{"formula": "CeN₂TeTh", "sg": "P3m1", "xc": "HSE06", "calculated E_g [eV]": 1.1}
{"formula": "S₆Sr₃Tm₂", "sg": "R3̄c", "xc": "HSE06", "remark": "4f levels left out", "calculated E_g [eV]": 3.2}
{"formula": "Co2S3", "sg": "R-3c", "xc": "PBE", "calculated E_g [eV]": 0.0}
{"formula": "Cl₂F₂MnZn", "sg": "Cmmm", "xc": "PBEsol+U", "calculated E_g [eV]": 1.9}
{"formula": "CGaNa", "sg": "P4/nmm", "xc": "r2SCAN", "calculated E_g [eV]": 0.9}
{"formula": "Ca₃CoMn₂Si₃", "sg": "C2/m", "xc": "r2SCAN", "calculated E_g [eV]": 0.0}
{"formula": "cubic aluminium arsenide", "case": "at p = 0.5 GPa", "xc": "GW (G0W0 from PBE)", "calculated E_g [eV]": 2.0, "lab value": "AlAs (F-43m) at ambient pressure: band gap 2.17 eV (298 K)"}
{"formula": "Föppl-structure dilithium peroxide", "xc": "HSEsol", "calculated E_g [eV]": 4.3, "lab value": "optical gap 3.0 eV (powder, 295 K, UV/Vis diffuse reflectance)"}
{"formula": "Cu2HgI4", "sg": "P-42m", "xc": "HSE06", "calculated E_g [eV]": 1.4, "lab value": "Cu2HgI4 (I-42m): band gap 1.96 eV (film, optical measurement)"}
{"formula": "Bi₂O₅Sn", "sg": "Cmc2₁", "xc": "HSE06", "calculated E_g [eV]": 3.0}
{"formula": "CNNbZr", "sg": "P4/mmm", "xc": "r2SCAN", "calculated E_g [eV]": 0.0}
{"formula": "Sn2GeSi", "sg": "P-4m2", "case": "+2.4% biaxial strain in the (001) plane", "xc": "WC", "calculated E_g [eV]": 0.0}